C12: theory against experiment

A15 Cr3Si: lab: 98.7 GPa | calculated: LDA 154 GPa; optB86b-vdW 136 GPa; AM05 140 GPa; vdW-DF3-opt2 136 GPa; PBEsol 142 GPa
wurtzite ZnO (P63mc): lab: 121.1 GPa (single crystal, 300 K); 120 GPa (zincite, single crystal, 298 K); 119.7 GPa (wurtzite); 118 GPa (wurtzite, single crystal) | calculated: r2SCAN 128.8 GPa; vdW-DF-cx 121 GPa; PBE+D3(BJ) 114.7 GPa; PBE 107.4 GPa; PBE0 122 GPa
CsCl-type YMg: lab: 36.4 GPa | calculated: revTPSS 36.6 GPa; PBE 36.2 GPa; PBEsol 38.08 GPa; PBE0 36.5 GPa; LDA 40.1 GPa
2H graphite (C): lab: 180 GPa (graphite (hexagonal), single crystal); 139 GPa (single crystal, 300 K) | calculated: optB88-vdW 186.3 GPa; LDA 209.6 GPa; GFN1-xTB (tight binding) 336.5 GPa; rev-vdW-DF2 189.4 GPa; r2SCAN+rVV10 191 GPa
Fe3Al2Si3O12 (Ia-3d): lab: 112.3 GPa (almandine garnet, single crystal, 293 K, natural garnet) | calculated: r2SCAN+U 114 GPa; LDA 128 GPa; PBE0 112 GPa; PBEsol 117 GPa; HSE06 111 GPa
fcc Ir (Fm-3m): lab: 242 GPa (single crystal, 300 K) | calculated: SevenNet-l3i5 (machine-learned potential) 300.5 GPa; r2SCAN 250 GPa; LDA 274.4 GPa; PBE 232.1 GPa; HSE06 260 GPa
B2 TlCl: lab: 15.3 GPa (single crystal); 15.37 GPa (cubic, single crystal, 298 K) | calculated: r2SCAN 18.6 GPa; PBE 13.2 GPa; PBEsol 21.3 GPa; LDA 29 GPa; PBE0 14.2 GPa
akimotoite (MgSiO3) (R-3): lab: 153 GPa (single crystal, Brillouin spectroscopy at room conditions); 168 GPa (ilmenite structure, 298 K) | calculated: HSE06 156 GPa; PBE0 156 GPa; LDA 155.3 GPa; PBE 138.8 GPa; r2SCAN 152.4 GPa
CaCu5-type LaNi5 (P6/mmm): lab: 96.9 GPa (hexagonal) | calculated: revPBE 98.8 GPa; r2SCAN+D3 118 GPa; r2SCAN 114 GPa; optB86b-vdW 116 GPa; PBE 107 GPa
CeIrIn5 (P4/mmm): lab: 41.3 GPa (tetragonal, single crystal, 295 K, resonant ultrasound) | calculated: r2SCAN 36.7 GPa
body-centered cubic Nb: lab: 138.7 GPa (single crystal, 300 K); 134.5 GPa (bcc); 132.9 GPa (298 K, ultrasonic pulse superposition); 132 GPa (single crystal, 298 K) | calculated: PBE 132.7 GPa; PBEsol 143 GPa; revPBE 129.6 GPa; PET-OMAD-S (machine-learned potential) 123 GPa; LDA 152.5 GPa
alpha-CsCl (Pm-3m): lab: 9.2 GPa (cesium chloride); 8.82 GPa (CsCl type, single crystal, 298 K); 9 GPa (CsCl type, 298 K) | calculated: PBEsol 9.04 GPa; revPBE 1.8 GPa; PBE0 6.3 GPa; PBE 5.49 GPa; r2SCAN 9.02 GPa
rutile-type FeF2: lab: 98.7 GPa (at 1.5 K); 98.72 GPa (1.5 K); 92.75 GPa (298 K) | calculated: PBE 83.9 GPa; HSE06 92.2 GPa; PBEsol 68.4 GPa; LAK 98.7 GPa; MS2 95.8 GPa
dolomite CaMg(CO3)2 (R-3): lab: 71 GPa (dolomite); 69 GPa (Brillouin scattering); 68.5 GPa (Brillouin scattering) | calculated: HSE06 68.4 GPa; PBEsol 71.4 GPa; optB88-vdW 69.5 GPa; LDA 81.2 GPa; r2SCAN 71.9 GPa
spinel MgGa2O4: lab: 148 GPa (spinel, single crystal, 295 K, resonant ultrasound spectroscopy) | calculated: SevenNet-l3i5 (machine-learned potential) 133.3 GPa; r2SCAN 150.9 GPa; SG4 146.2 GPa; PBEsol 146.4 GPa; HSE06 154.8 GPa
diamond-cubic Ge: lab: 48.23 GPa (single crystal, 298 K) | calculated: PBE0 46.4 GPa; r2SCAN 44.13 GPa; PBEsol 44.02 GPa; LDA 45.38 GPa; HSE06 45.5 GPa